Simulation summary

Crystal; Symmetry; System; Theory; Atomic volume [Å³/atom]; observed
LaYO4; P1; -; MACE-MPA-0 (machine-learned potential); 14.6; -
NaCl-type tin telluride; -; -; DFT-r2SCAN; 32.3; volume = 31.55 Å³/atom (diffraction)
TaIrCu2; I4/mmm; -; PET-MAD-S 1.6 (machine-learned potential); 13.9; -
Ga2AlBAs4; I-42m; -; PET-OMAD-S (machine-learned potential); 20.1; -
MgCdTe2; Cm; -; DFT (LDA); 33.3; -
FeSc7Cl12; R-3; -; DFT-r2SCAN; 23.4; -
Sc4Pt3Zn; P4/mmm; (001) plane strained biaxially by +1.6%; DFT-r2SCAN; 18.2; -
Y3N2; R-3m; -; r2SCAN+rVV10; 18.3; -
cubic tantalum nitride; -; -; revTPSS; 10.6; TaN (P6/mmm): volume = 11.31 Å³/atom (diffraction)
cubic gallium arsenide; -; -; r2SCAN+rVV10; 22.5; volume = 22.59 Å³/atom (diffraction)
Ta2NbN3; Amm2; -; DFT-r2SCAN; 10.8; -
AgNiF3; Pnma; -; r2SCAN+U; 12.2; -
K4Er(P3O9)2Cl·3H2O; P63/m; -; DFT-r2SCAN; 13.1; -
AlLaPtAu; R3m; -; BEEF-vdW; 22.3; -
BaIrO5; P-1; -; r2SCAN+rVV10; 13.5; -
ScTiNi; Pnma; -; DFT-r2SCAN; 16.7; -